Q: What does DFT (r2SCAN) give for GaIn₃Au₂Ca₂ (#8)?
A: The energy of formation is -0.63 eV/atom.

Task: estimate the hybrid DFT (HSE06) result for CuPd (#59).
Answer: volume 13.6 Å³/atom
In experiments on CuPd (Pm-3m), the volume is 13.34 Å³/atom (diffraction).

Q: What does DFT (r2SCAN) give for GaAu₃Cs₃ (#12)?
A: The nearest neighbours (Au–Ga) is 2.58 Å, the nearest neighbours (Au–Au) is 2.91 Å and the nearest neighbours (Cs–Au) is 3.44 Å.

Q: What does HSE06+SOC give for hole carriers in Sn₂RuNiTa₂ (#122)?
A: The Seebeck coefficient at 900 K (doping 1e+18 per cm³) is -64 μV/K, the Seebeck coefficient at 900 K (doping 1e+19 per cm³) is 399 μV/K, the Seebeck coefficient at 900 K (doping 1e+20 per cm³) is 346 μV/K and the Seebeck coefficient at 900 K (doping 1e+21 per cm³) is 193 μV/K.

Q: What does r2SCAN+rVV10 give for PtTa₂Te₆ (#12)?
A: The plasma frequency is 1.93 eV, the rms Fermi velocity is 4.20 ×10⁵ m/s, the resistivity times mean free path is 58.8 ×10⁻¹⁶ Ω m², the lowest plasma frequency is 0.55 eV, the highest plasma frequency is 2.97 eV and the resistivity times mean free path along best axis is 26.7 ×10⁻¹⁶ Ω m².

Q: What does DFT (r2SCAN) give for ThCr2Si2-type Ni₂BaAs₂?
A: The nearest neighbours (Ni–As) is 2.34 Å and the nearest neighbours (Ba–As) is 3.45 Å.

Task: estimate the hybrid DFT (HSE06) result for SnZrSe₃ (#12).
Answer: theoretical least direct gap 1.18 eV, theoretical band gap with spin-orbit coupling 1.09 eV and theoretical least direct gap with spin-orbit coupling 1.15 eV
Measurements on SnZrSe3 (orthorhombic needle-like phase, Pnma) find a band gap of 1.0 eV (single crystal, 300 K, spectroscopic ellipsometry).

Q: What does r2SCAN+U give for Cr₂CaO₄ (#59)?
A: The vibrational free energy (50 K) is 73 meV/atom, the vibrational free energy (100 K) is 72 meV/atom, the vibrational free energy (200 K) is 67 meV/atom, the vibrational free energy (298 K) is 55 meV/atom, the vibrational free energy (600 K) is -18 meV/atom and the vibrational free energy (1000 K) is -169 meV/atom.

Task: estimate the r2SCAN+rVV10 result for NbMnSe₄ (#10).
Answer: mean Bader charge (Mn) 1.15 e, mean Bader charge (Nb) 1.73 e and mean Bader charge (Se) -0.72 e

Q: What does AMSET without the carriers' screening of phonons (r2SCAN's bands fitted to HSE06's, with spin-orbit coupling) give for ZnIn2SnP4 (I-42m)?
A: The mobility of holes at 600 K by AMSET is 64 cm²/(V s), the peak power factor with holes at 600 K by AMSET is 44.1 μW/(cm K²), the Seebeck coefficient with 10¹⁹ holes per cm³ at 600 K by AMSET is 418 μV/K, the peak figure of merit with holes at 600 K for an assumed lattice is 1.14, the mobility of holes at 600 K by AMSET along the second-best axis is 64 cm²/(V s) and the rate at which polar phonons scatter holes in the pure crystal at 600 K is 47.7 per ps.

Q: What does r2SCAN+rVV10 give for Ru(0001)/LaOCl(001) (remark: this method failed a lab check: a work of adhesion's change between two substrates)?
A: The work of separation is 0.70 J/m², the work of adhesion (at most twice the metal's surface energy) is 0.70 J/m² and the contact angle is 142 degrees.

Task: estimate the hybrid DFT (HSE06) result for Sr2Mg2SiGe (P4mm) (-2.25% uniaxial strain along [110], other dimensions held).
Answer: lowest optical phonon at the zone centre (negative if imaginary) 95.41 cm⁻¹

Task: estimate the r2SCAN+rVV10 result for C₈H₁₃Cl₂N₅O₄Zn (#2).
Answer: volume 9.9 Å³/atom

Task: estimate the DFT (r2SCAN) result for CoRu (Pmma).
Answer: plasma frequency 4.92 eV, rms Fermi velocity 3.42 ×10⁵ m/s, resistivity times mean free path 7.61 ×10⁻¹⁶ Ω m², lowest plasma frequency 4.21 eV, highest plasma frequency 5.87 eV and resistivity times mean free path along best axis 5.65 ×10⁻¹⁶ Ω m²

Task: estimate the r2SCAN+SOC result for K3PaF8 (I4/mmm).
Answer: r2SCAN gap with the coupling 4.83 eV

Task: estimate the DFT (r2SCAN) result for TmAgSe2 (P212121).
Answer: vibrational free energy (50 K) 19 meV/atom, vibrational free energy (100 K) 12 meV/atom, vibrational free energy (200 K) -17 meV/atom, vibrational free energy (298 K) -58 meV/atom, vibrational free energy (600 K) -226 meV/atom and vibrational free energy (1000 K) -509 meV/atom

Task: estimate the DFT (r2SCAN) result for AuCuLaCa (#216).
Answer: wavelength (dip in reflectance) 650 nm and reflectance (dip in reflectance) 48 %

Task: estimate the r2SCAN+U+rVV10 result for ZnMn₃O₇·3H₂O (#148).
Answer: net moment 0.45 μB/atom

Q: What does r2SCAN+U give for VTiF₆(100) (#225) (top layer F, then TiVF₄)?
A: The moment within spheres of topmost atoms (V) is 2.12 μB.

Q: What does DFT (r2SCAN) give for BaSn2 (P63/mmc)?
A: The mean Bader charge (Ba) is 1.24 e and the mean Bader charge (Sn) is -0.62 e.

Q: What does r2SCAN+rVV10 give for CsRbSeS (P3m1)?
A: The mean electron mass is 0.43 m_e.

Q: What does DFT (r2SCAN) give for GaCaTeO₆ (#163)?
A: The quadrupole coupling size (O) is 4.87 MHz and the highest NQR line (O) is 1.38 MHz.

Task: estimate the DFT (r2SCAN) result for aragonite-type NdBO₃.
Answer: depth of the self-trapped hole's level 1.82 eV and hole self-trapping energy 0.596 eV

Task: estimate the HSE06+SOC result for conduction electrons in InCa₃P₃ (#62).
Answer: Seebeck coefficient at 600 K (doping 1e+18 per cm³) -516 μV/K, Seebeck coefficient at 600 K (doping 1e+19 per cm³) -321 μV/K, Seebeck coefficient at 600 K (doping 1e+20 per cm³) -145 μV/K and Seebeck coefficient at 600 K (doping 1e+21 per cm³) -32 μV/K

Q: What does r2SCAN+rVV10 give for CdZnTe₂(100) [P4̄m2] [zincblende (110)] covered by Al(100) [Fm3̄m], coincidence cell 3 (remark: this method failed a lab check: work of separation)?
A: The work of separation is 0.562 J/m².

Task: estimate the r2SCAN+U result for Cd₂CuTl₃F₉ (#12).
Answer: electrons per atom (filled shells, Cd 4d) 9.9, band centre from the valence band top (filled shells, Cd 4d) -5.98 eV, electrons per atom (filled shells, F 2p) 5.7 and band centre from the valence band top (filled shells, F 2p) -2.88 eV

Q: What does r2SCAN+SOC give for Bi₂S₃O₁₂ (#14)?
A: The valence spin splitting is 0.00 meV, the valence spin splitting coefficient α is 0.00 eV Å, the conduction spin splitting is 0.00 meV and the conduction spin splitting coefficient α is 0.00 eV Å.

Task: estimate the hybrid DFT (HSE06) result for InCu₂AgPd₂ (#187) (8 GPa).
Answer: theoretical band gap 0.00 eV

Q: What does r2SCAN shifted to the HSE06 gap give for Rb2Sr(SeO4)2 (R-3m)?
A: The onset of direct absorption at 1 per μm is 6.72 eV, the theoretical onset above band gap is 0.65 eV, the onset of direct absorption at 10 per μm is 7.14 eV, the direct absorption at 589 nm is 0.00 per μm and the efficiency of an ideal solar cell 0.5 μm thick by direct absorption is 0.0 %.

Task: estimate the DFT (r2SCAN) result for F on O's site next to a vacancy of Ti in rutile TiO2 (P42/mnm) (remark: sensitive to the host's soft mode; the host may rearrange around F_O–v_Ti(+1); F_O–v_Ti can rearrange into a lower defect).
Answer: transition level above valence band (+1/-3) 0.31 eV

Q: What does r2SCAN shifted to the HSE06 gap give for CdAgAsO₄ (#43)?
A: The theoretical onset above band gap is 0.73 eV, the onset of direct absorption at 10 per μm is 4.67 eV, the direct absorption at 589 nm is 0.00 per μm and the efficiency of an ideal solar cell 0.5 μm thick by direct absorption is 6.9 %.

Task: estimate the r2SCAN+rVV10 result for PdAs₂(111) [Pa3̄] covered by Sn(100) [I4₁/amd], coincidence cell 2.
Answer: work of separation 1.63 J/m², shortest distance across 2.62 Å and contact potential -0.433 eV